cubic MgRbF3 by PBEsol -> B_0 74 GPa
cubic perovskite BaLiF3, under uniaxial strain of +3% in the [001] direction, other dimensions fixed by GW (G0W0 from PBE) -> calculated VBM–CBM gap 9.7 eV; vs experimental value: unstrained BaLiF3 (Pm-3m): band gap 9.8 eV
zinc-blende GaP (F-43m), on the lattice of AlP by SCAN -> calculated direct gap E_g,dir 2.117 eV; vs experimental value: unstrained GaP (zincblende, F-43m): smallest direct gap 2.78 eV (300 K)
CaCrO(AsO4) (C2/c) by r2SCAN+U -> mass density 4.30 g/cc, energy relative to the most stable decomposition products 45 meV/atom
Ir2YLa2 (#127) by r2SCAN -> mass density 9.91 g/cc, energy relative to the most stable decomposition products 93 meV/atom, cohesive energy 5.93 eV/atom, total DOS at the Fermi energy 0.91 per eV per atom
CaTiS2 (R-3m) by PBEsol -> calculated VBM–CBM gap 0.0 eV
MnKO2 (#31) by r2SCAN+U+rVV10 -> mass density 3.98 g/cc
Mg3Zn3SSe5 (Cm), +0.75% biaxial strain in the (001) plane by r2SCAN -> hole conductivity effective mass (directional harmonic mean) 0.418 m₀, elastic strain energy 0.899 meV/atom, direction-averaged in-plane stress σ_ip (positive for tension) 0.832 GPa
marcasite FeS2 (#58), -1.5% uniaxial strain parallel to [001] by PBEsol -> volume 13 Å3/atom; vs experimental value: unstrained FeS2 (Pnnm): volume 13.61 Å³/atom (diffraction)
ReBaH9 (#194) by r2SCAN -> electronic contribution to the dielectric constant 3.56, lowest optical phonon frequency ω_opt(Γ) 60 cm^-1, maximum phonon frequency ω_max at Γ (with NAC) 2130 cm^-1
VIBr2 (#2) by r2SCAN+U+rVV10 -> volume 30 Å3/atom
magnesium-doped CuGaSe2 with a dopant concentration of 10^19 cm⁻³, grown at 850 °C and a hydrogen partial pressure of 10^0 bar with anion and copper shares of 1 and 1 respectively by VASP (PBEsol with hybrid band edges) -> acceptor binding energy 0.0408 eV, common logarithm of the compensating charge per cubic centimetre 20.37